DFT results

We ran MACE-MPA-0 (machine-learned potential) on ZnSiO3 [Imm2, orthorhombic] (under biaxial strain of +1.2% in the (100) plane) and found that its energy difference ΔE with respect to the unstrained lattice is 3.235 meV per atom and its avg. in-plane stress (+ = tension) is 4.560 GPa.

We ran DFT (r2SCAN) on Ba2Rh9In7 [P6mm, hexagonal] (nonmagnetic calculation) and found that its mass per unit volume is 8.86 g cm⁻³, its E_coh is 4.31 eV per atom and its electronic density of states at the Fermi level N(EF) is 0.412 per eV per atom.

When Cs2AgAuCl6 [I4/mmm] is calculated with HSEsol, the V/N is 29.2 Å3/atom. In experiments on it, the volume is 29.98 Å³/atom (diffraction).

We ran DFT (PBEsol) on white tin (Sn) and found that its unit cell dimension a is 5.825 Å, its length of lattice vector c is 3.167 Å, its mass per unit volume is 7.338 g cm⁻³, its average nearest-neighbor distance is 3.018 Å and its minimum distance from Sn to any other atom is 3.018 Å. Measurements on it find a = 5.832, c = 3.181 Å (body-centred tetragonal, 298 K) and a density of 7290 kg/m³ (β (white), 293 K).